{"compound": "HgZnS2", "space_group": "P63mc", "method": "GGA-PBEsol", "lowest zone-center optical phonon frequency (negative if imaginary) [cm⁻¹]": 24.36, "lattice thermal conductivity (κxx + κyy + κzz)/3 at 300 K [W m⁻¹ K⁻¹]": 2.115, "κL perpendicular to c at 300 K [W m⁻¹ K⁻¹]": 2.466, "c-axis lattice thermal conductivity at 300 K [W m⁻¹ K⁻¹]": 1.414, "directionally averaged lattice thermal conductivity at 300 K without isotope scattering [W m⁻¹ K⁻¹]": 2.157}
{"compound": "WTiC2", "space_group": "Pmm2", "method": "GGA-PBEsol", "lowest zone-center optical phonon frequency (negative if imaginary) [cm⁻¹]": 153.6}
{"compound": "hexagonal La2O3", "method": "GGA-PBEsol", "lowest zone-center optical phonon frequency (negative if imaginary) [cm⁻¹]": 104.0, "lattice thermal conductivity (κxx + κyy + κzz)/3 at 300 K [W m⁻¹ K⁻¹]": 4.049, "κL perpendicular to c at 300 K [W m⁻¹ K⁻¹]": 4.067, "c-axis lattice thermal conductivity at 300 K [W m⁻¹ K⁻¹]": 4.011, "directionally averaged lattice thermal conductivity at 300 K without isotope scattering [W m⁻¹ K⁻¹]": 4.050}
{"compound": "NbSiC2", "space_group": "P63mc", "method": "GGA-PBEsol", "lowest zone-center optical phonon frequency (negative if imaginary) [cm⁻¹]": 66.80}
{"compound": "BeZnS2", "space_group": "P-4m2", "system": "[100] axis strained uniaxially by -3.6%", "method": "GGA-PBEsol", "lowest zone-center optical phonon frequency (negative if imaginary) [cm⁻¹]": 138.5, "lattice thermal conductivity (κxx + κyy + κzz)/3 at 300 K [W m⁻¹ K⁻¹]": 31.57, "κL perpendicular to c at 300 K [W m⁻¹ K⁻¹]": 34.71, "c-axis lattice thermal conductivity at 300 K [W m⁻¹ K⁻¹]": 25.31, "directionally averaged lattice thermal conductivity at 300 K without isotope scattering [W m⁻¹ K⁻¹]": 35.20}
{"compound": "TiSiO4", "space_group": "P-6m2", "system": "+3% axial strain along [1-100] at fixed cross-section", "method": "rigid-ion Morse (force field)", "lowest zone-center optical phonon frequency (negative if imaginary) [cm⁻¹]": 38.07}
{"compound": "MoCu", "space_group": "P4/mmm", "method": "GGA-PBEsol", "lowest zone-center optical phonon frequency (negative if imaginary) [cm⁻¹]": 166.5}
{"compound": "HfZr2NbN4", "space_group": "P-6m2", "method": "PET-OMAD-S (machine-learned potential)", "lowest zone-center optical phonon frequency (negative if imaginary) [cm⁻¹]": 99.19}
{"compound": "Tl3TaS4", "space_group": "I-43m", "method": "GGA-PBEsol", "lowest zone-center optical phonon frequency (negative if imaginary) [cm⁻¹]": 28.48}
{"compound": "D022 TaAl3", "space_group": "I4/mmm", "method": "GGA-PBEsol", "lowest zone-center optical phonon frequency (negative if imaginary) [cm⁻¹]": 162.7}
{"compound": "SrMg2Si2", "space_group": "P-3m1", "method": "GGA-PBEsol", "lowest zone-center optical phonon frequency (negative if imaginary) [cm⁻¹]": 124.8}
{"compound": "CaGa2", "space_group": "R-3m", "method": "GGA-PBEsol", "lowest zone-center optical phonon frequency (negative if imaginary) [cm⁻¹]": 130.0}
{"compound": "3R-CuGaO2", "system": "[0001] axis strained uniaxially by +1.2%", "method": "GGA-PBEsol", "lowest zone-center optical phonon frequency (negative if imaginary) [cm⁻¹]": 130.4, "lattice thermal conductivity (κxx + κyy + κzz)/3 at 300 K [W m⁻¹ K⁻¹]": 27.76, "directionally averaged lattice thermal conductivity at 300 K without isotope scattering [W m⁻¹ K⁻¹]": 28.32}
{"compound": "zinc-blende AlP", "space_group": "F-43m", "system": "+0.5% biaxial strain in the (110) plane", "observed": "unstrained AlP (F-43m): electronic permittivity 7.54; unstrained AlP (sphalerite, F-43m): refractive index 3.1 (298 K, far infrared, below TO phonon (static))", "method": "GGA-PBEsol", "lowest zone-center optical phonon frequency (negative if imaginary) [cm⁻¹]": 429.3, "average high-frequency dielectric constant": 8.333, "n_avg (long-wavelength limit, mean over directions)": 2.887}
{"compound": "c-BN", "system": "-4.5% (001) biaxial strain, out-of-plane dimension fixed", "method": "GGA-PBE", "lowest zone-center optical phonon frequency (negative if imaginary) [cm⁻¹]": 1167}
{"compound": "MoSiC2", "space_group": "P63mc", "method": "PET-OMAD-S (machine-learned potential)", "lowest zone-center optical phonon frequency (negative if imaginary) [cm⁻¹]": 64.74}
{"compound": "GeO2", "space_group": "I41/amd", "method": "LDA", "lowest zone-center optical phonon frequency (negative if imaginary) [cm⁻¹]": 202.0}
{"compound": "Al4SbAs3", "space_group": "I-42m", "method": "GFN1-xTB (tight binding)", "lowest zone-center optical phonon frequency (negative if imaginary) [cm⁻¹]": 22.91}
{"compound": "InVNAs", "space_group": "R3m", "method": "PET-OMat-S (machine-learned potential)", "lowest zone-center optical phonon frequency (negative if imaginary) [cm⁻¹]": 17.19}
{"compound": "BGaP2", "space_group": "P-4m2", "method": "PET-OMat-S (machine-learned potential)", "lowest zone-center optical phonon frequency (negative if imaginary) [cm⁻¹]": 172.1}
{"compound": "GaAlP2", "space_group": "P3m1", "method": "GGA-PBEsol", "lowest zone-center optical phonon frequency (negative if imaginary) [cm⁻¹]": 86.48, "lattice thermal conductivity (κxx + κyy + κzz)/3 at 300 K [W m⁻¹ K⁻¹]": 49.04, "κL perpendicular to c at 300 K [W m⁻¹ K⁻¹]": 52.89, "c-axis lattice thermal conductivity at 300 K [W m⁻¹ K⁻¹]": 41.34, "directionally averaged lattice thermal conductivity at 300 K without isotope scattering [W m⁻¹ K⁻¹]": 50.14}
{"compound": "Cu2WS4", "system": "two-dimensional crystal", "method": "PET-OMat-S (machine-learned potential)", "lowest zone-center optical phonon frequency (negative if imaginary) [cm⁻¹]": 89.71}
{"compound": "ZrO2", "space_group": "P42/nmc", "system": "+1% (001) biaxial strain", "observed": "unstrained ZrO2 (tetragonal (Y-TZP), P42/nmc): thermal conductivity 3 W/(m K) (ceramic, yttria-stabilised); unstrained ZrO2 (tetragonal, P42/nmc): thermal conductivity 2.5 W/(m K) (ceramic, 293 K, Y2O3-stabilised (Y-TZP))", "method": "GGA-PBEsol", "lowest zone-center optical phonon frequency (negative if imaginary) [cm⁻¹]": 93.07, "lattice thermal conductivity (κxx + κyy + κzz)/3 at 300 K [W m⁻¹ K⁻¹]": 4.243, "κL perpendicular to c at 300 K [W m⁻¹ K⁻¹]": 4.597, "c-axis lattice thermal conductivity at 300 K [W m⁻¹ K⁻¹]": 3.536, "directionally averaged lattice thermal conductivity at 300 K without isotope scattering [W m⁻¹ K⁻¹]": 4.253}
{"compound": "NiCuAl2", "space_group": "P-6m2", "method": "LDA", "lowest zone-center optical phonon frequency (negative if imaginary) [cm⁻¹]": 119.2}